Computed values

Hg4ZnSSeTe3 (space group Cm) / HISS / volume 30.0 A^3/atom
Cr3U2Si (space group P6_3/mmc) / MACE-MPA-0 (machine-learned potential) / volume 15.0 A^3/atom
TiSnSe4 (space group P-42c) / HSE06 (remark: doubtful) / theoretical minimum direct energy gap 1.078 eV
Mg3Pd2Sc3Si (space group P-62m) / PBEsol / mass per unit volume 4.411 g/cm3 / nearest-neighbor distance averaged over all atoms 2.744 Å / a-axis length 7.361 Å / cell parameter along the c axis 3.600 Å / average Mg-site bond length (4 nearest neighbors) 2.696 Å
PtCaSi3 (space group I4mm) / r²SCAN / phonon contribution to the Helmholtz free energy (T = 50 K) 40 meV/atom / phonon contribution to the Helmholtz free energy (T = 100 K) 38 meV/atom / phonon contribution to the Helmholtz free energy (T = 200 K) 23 meV/atom / phonon contribution to the Helmholtz free energy (T = 298 K) -1 meV/atom / phonon contribution to the Helmholtz free energy (T = 600 K) -118 meV/atom / phonon contribution to the Helmholtz free energy (T = 1000 K) -330 meV/atom
ordered TiGe0.5Si0.5 (space group Amm2), (100) surface, terminated by TiSi over TiGe / r²SCAN / work function φ 3.96 eV
RhScMgO4 (space group Imma) / r²SCAN / energy offset between the first and second valence bands 0.17 eV
chalcopyrite MgSiP2 (space group I-42d), -2% uniaxial strain along [110] / PBEsol (remark: doubtful) / direction-averaged optical dielectric constant 8.868 / orientationally averaged refractive index in the long-wavelength limit 2.978 [observed: unstrained MgSiP2 (I-42d): electronic permittivity 7.622 (single crystal, along c, ellipsometry)]
Sr0.5Pb0.5Sn0.5Ti0.5O3/Sr0.5Ba0.5TiO3 interface (substrate: K0.5Ag0.5NbO3(001)) / a dielectric-dependent hybrid + spin-orbit coupling (remark: this method failed a lab check: barrier for electrons) / band offset CBM(Ba0.5Sr0.5TiO3) − CBM(Sr0.5Pb0.5Sn0.5Ti0.5O3) -1.02 eV
Au6SrSi (space group R-3m) / r²SCAN / bare Drude plasma energy 4.94 eV / minimum unscreened ħω_p over polarizations 3.82 eV / negative of the ratio of the real to the imaginary part of the permittivity at 633 nm 0.20 / solar absorptivity of the opaque material 38 % / VLT (10 nm film) 22 % / bandwidth of hyperbolic dispersion 0.00 eV
BiAgCa (space group P6_3/mmc) / r²SCAN / volume 27.3 A^3/atom
Cu2BaF8 (space group C2) / r²SCAN / electron DOS effective mass 13 m₀ / CB effective density of states at room temperature 1.1e+21 cm⁻³ / energy separation to the next conduction band 0.02 eV / effective mass of holes 8.4 m₀ / hole DOS mass mdh 12 m₀ / 300 K effective density of valence-band states NV 9.8e+20 cm⁻³
tetragonal ErLiO2 / r²SCAN (remark: 4f levels left out) / E_hull 18 meV/atom / mass per unit volume 6.98 g/cm3
Pm-3m MgAg(100) on Fm-3m CaO(100) / r2SCAN+rVV10 / shortest film–substrate distance 2.13 Å / potential step due to the interface dipole 3.04 eV
TaNb5 (space group P-62m) / PBEsol / volume 18.0 A^3/atom
ThK2O3 (space group C2/m) / r²SCAN / average QTAIM atomic volume of K 19.9 Å^3 / average QTAIM atomic volume of Th 18.9 Å^3 / average QTAIM atomic volume of O 17.6 Å^3